Laboratory data

- LaC2 (tetragonal CaC2-type, I4/mmm, Z = 2, powder XRD): unit cell volume (measured) 102 Å³
- Cs2MnF6 (Fm-3m, Z = 4, powder, experimental value quoted from Hoppe and Hofmann): unit cell volume (measured) 722 Å³
- ZrBr3 (P63/mcm, Z = 2, single crystal, X-ray diffraction): unit cell volume (measured) 247 Å³
- Re (P63/mmc, 2 atoms per cell, diffraction): unit cell volume (measured) 29 Å³
- La2S3 (Pnma, 20 atoms per cell, diffraction): unit cell volume (measured) 516 Å³
- H2S (P42, Z = 16, diffraction): unit cell volume (measured) 744 Å³
- Bi2Ru2O7 (pyrochlore, Fd-3m, 88 atoms per cell, powder, Bi- and O-deficient, refined occupancies Bi 0.934, O2 0.87, XRD Rietveld refinement): unit cell volume (measured) 1090 Å³
- KPb2 (P63/mmc, 12 atoms per cell, diffraction): unit cell volume (measured) 413 Å³